Computed values

| compound | symmetry | system | functional | remark | result | measured |
|---|---|---|---|---|---|---|
| La3Pd4Cu4 | Immm, #71 | - | DFT (r2SCAN) | - | wavelength of the dip in R(λ) 440 nm; reflectivity at the bottom of the spectral dip 45 % | - |
| L12 NbIr3(100) grown on orthorhombic ZrGe2(010) | - | - | r2SCAN+rVV10 | - | interfacial work of separation 5.41 J/m2; closest atomic contact across the interface 2.50 angstrom; contact potential difference 0.711 eV | - |
| MgCuInTe3 | Cm, #8 | - | PET-OMat-S+D3(BJ) (machine-learned potential) | - | atomic volume 30.8 Å^3/atom | - |
| La2EuS4 | I-42d, #122 | at 600 K | DFT (r2SCAN) | - | lattice thermal conductivity 1.1 W m⁻¹ K⁻¹; lattice thermal conductivity without isotope scattering 1.1 W m⁻¹ K⁻¹; lattice thermal conductivity including grain-boundary scattering (100 nm grains) 0.92 W m⁻¹ K⁻¹; phonon thermal diffusivity 0.65 mm²/s; CV 1.70 MJ/(m³ K); mode-heat-capacity-weighted average anharmonic linewidth as a percentage of frequency 5.0 | - |
| RaSr3Pd2O4F4 | P4mm, #99 | - | DFT (r2SCAN) | - | mean atoms-in-molecules (AIM) basin volume for Ra 25.9 Å^3; mean atoms-in-molecules (AIM) basin volume for Sr 16.0 Å^3; mean atoms-in-molecules (AIM) basin volume for Pd 19.0 Å^3; mean atoms-in-molecules (AIM) basin volume for O 12.5 Å^3; mean atoms-in-molecules (AIM) basin volume for F 14.9 Å^3 | - |
| Co4Al2InGe | Pmmm, #47 | - | DFT (r2SCAN) | - | average distance d_avg from In to the 14 nearest atoms 2.746 angstrom | - |
| CoSnF4 | C2/c, #15 | - | r2SCAN+U+rVV10 | - | ρ_calc 5.36 g/cm3; energy relative to competing phases 19 meV per atom | - |
| Sc2TiGaN | P4/mmm, #123 | - | DFT (r2SCAN) | - | CIELAB lightness L* 77; CIE a* -3; yellowness (b*) -1; CIELAB chroma 3 | - |
| NbI3 (niobium(III) iodide) | C2/m, #12 | - | r2SCAN+rVV10 | - | second-order elastic constant C46 0.2 GPa | - |
| Zn8Se7S | F-43m, #216 | N_S center | hybrid DFT (HSE06) | - | (-1/0) level relative to the valence band maximum 0.12 eV; (-1/0) level's depth below the conduction band minimum 2.35 eV | - |
| Ti8C4O3N | R-3m, #166 | - | DFT (r2SCAN) | - | maximum ρλ over the transport axes 17.7 ×10⁻¹⁶ Ω m² | - |
| MgAg6Zn | P-6m2, #187 | - | DFT (r2SCAN) | - | plasma frequency ωp 7.42 eV; Fermi-surface rms average of vF 12.2 ×10⁵ m/s; bulk resistivity × electron mean free path 11.7 ×10⁻¹⁶ Ω m²; plasma frequency along the direction where it is lowest 6.91 eV; ωp,max 8.36 eV; ρλ along the most favorable axis 9.61 ×10⁻¹⁶ Ω m² | - |
| V2AtCl5 | Pm | - | r2SCAN+U+rVV10 | - | me* 10.00 m₀ | - |
| La2Cu6P3 | P-62m, #189 | - | PET-OMat-S (machine-learned potential) | - | isotropic shear modulus μ (Hill approximation) 56.03 GPa; VRH Young's modulus 142.6 GPa; single-crystal elastic constant C11 169.6 GPa; single-crystal elastic constant C12 70.29 GPa; single-crystal elastic constant C13 69.37 GPa; single-crystal elastic constant C33 182.0 GPa | - |
| C16H14N2O10 | P-1, #2 | - | r2SCAN+rVV10 | - | NN H–O separation 0.97 angstrom; NN C–H separation 1.08 angstrom; NN C–O separation 1.23 angstrom; N–N nearest-neighbor distance 1.26 angstrom; C–C nearest-neighbor distance 1.38 angstrom | - |
| Cu2FeAlO4 | P-3m1, #164 | at 300 K | r2SCAN+U | - | lattice thermal conductivity 30 W m⁻¹ K⁻¹; lattice thermal conductivity without isotope scattering 30 W m⁻¹ K⁻¹; lattice thermal conductivity including grain-boundary scattering (100 nm grains) 14 W m⁻¹ K⁻¹; phonon thermal diffusivity 10 mm²/s; CV 2.93 MJ/(m³ K); mode-heat-capacity-weighted average anharmonic linewidth as a percentage of frequency 1.7 | - |
| TaP (tantalum monophosphide) | I4_1md, #109 | -2.4% uniaxial strain along [001] | HISS+SOC | - | elastic strain energy 6.909 meV per atom; uniaxial stress σ (positive in tension) -6.130 GPa | - |
| trirutile ZnSb2O6(101)/orthorhombic Sr2Si(100) heterojunction | - | - | r2SCAN+rVV10 with HSE06 band edges | - | valence band offset (ZnSb2O6 relative to Sr2Si) -2.97 eV; conduction band offset (ZnSb2O6 relative to Sr2Si) -0.95 eV | - |
| CaY5Rh6 | Immm | - | DFT (r2SCAN) | - | enthalpy of formation -0.80 eV atom⁻¹ | - |
| palmierite-type Sr3V2O8(0001)/TiSi2-type RuAl2(001) heterojunction | - | - | r2SCAN+rVV10 with HSE06 band edges | - | valence band offset (Sr3V2O8 relative to RuAl2) -4.53 eV; conduction band offset (Sr3V2O8 relative to RuAl2) 0.11 eV | - |
| C10H4F2 | P2_1/c, #14 | - | r2SCAN+rVV10 | - | hull distance 516 meV per atom; cohesive energy (E_coh) 5.46 eV atom⁻¹; ρ_calc 1.57 g/cm3 | - |
| FrUSe3 | Pm-3m | - | r2SCAN+rVV10 shifted to the HSE06 gap | - | direct absorption coefficient at 589 nm 19 per μm; limiting efficiency of a 0.5-micrometre-thick solar cell based on the direct absorption spectrum 29.3 % | - |
| Tl2SmTbS4 | P2/m, #10 | - | r2SCAN+rVV10 shifted to the HSE06 gap | 4f levels left out | computed absorption threshold measured from the band-gap energy 0.96 eV; direct absorption onset at α = 10 μm⁻¹ 3.75 eV; direct absorption coefficient at 589 nm 0.00 per μm; limiting efficiency of a 0.5-micrometre-thick solar cell based on the direct absorption spectrum 2.5 % | - |
| Y3Ni3Si | C2/m | - | DFT (r2SCAN) | - | unscreened Drude plasma frequency ħω_p 2.94 eV; minimum unscreened plasma energy over polarizations 1.96 eV; lowest plasmon energy 14.14 eV; plasmonic figure of merit −ε′/ε″ at 633 nm 0.17; solar-weighted absorptance of an optically thick sample 41 %; T_vis of a 10 nm film 28 % | - |
| V6WRu5 | Cmmm | - | r2SCAN + spin-orbit coupling | - | spin magnetisation 0.22 T | - |
| I41/amd YSi2(001) on Fm-3m Ir2P(100), fit 2 | - | - | r2SCAN+rVV10 | - | interfacial work of separation 5.26 J/m2; closest atomic contact across the interface 2.25 angstrom; contact potential difference -0.580 eV | - |
| Li2PbO3 | C2/c | electrons | r2SCAN + spin-orbit coupling | - | largest ratio of power factor to scattering time at room temperature 2.6 ×10¹⁰ W/(m K² s); largest ratio of power factor to scattering time at 600 K 7.0 ×10¹⁰ W/(m K² s); largest ratio of power factor to scattering time at 900 K 12 ×10¹⁰ W/(m K² s) | - |
| C15H21BrO | P21 | - | r2SCAN+rVV10 | - | atomic volume 8.3 Å^3/atom | - |
| Ni8ZnGe2 | C2/m | - | DFT (r2SCAN) | - | Vzz at the Zn nucleus -1.94 ×10²¹ V/m²; ηQ(Zn) 0.20; Zn quadrupolar coupling constant CQ (absolute value) 5.73 MHz; highest Zn NQR frequency 1.71 MHz; Vzz at the Ge nucleus 6.26 ×10²¹ V/m²; ηQ(Ge) 0.76 | - |
| ZnTe | F-43m | O on Te's site, in the growth that favours it most | r2SCAN+rVV10 with HSE06 band edges | - | formation energy in the 0 charge state with the Fermi level at the valence band maximum 1.93 eV; formation energy in the -1 charge state with the Fermi level at the valence band maximum 3.54 eV; formation energy in the -2 charge state with the Fermi level at the valence band maximum 5.57 eV | - |
| YBaCuFeO5 | P4mm, #99 | +2% uniaxial strain along [001] | DFT (r2SCAN) | not the ground state; without LO-TO splitting | highest phonon wavenumber at q = 0 (without LO–TO splitting) 627 cm-1 | unstrained YBaCuFeO5 (alloy, P4/mmm): highest zone-centre phonon = 675 cm⁻¹ (300 K, Raman) |
| Ba3Sc2WO9 | P-3m1, #164 | - | PET-OMat-S+D3(BJ) (machine-learned potential) | - | single-crystal elastic constant C44 79.55 GPa; ν (Hill average) 0.241; polycrystalline longitudinal sound velocity 6.109 km/s; S-wave velocity of the polycrystalline material 3.568 km/s; Debye temperature from elastic wave velocities 486.0 K | - |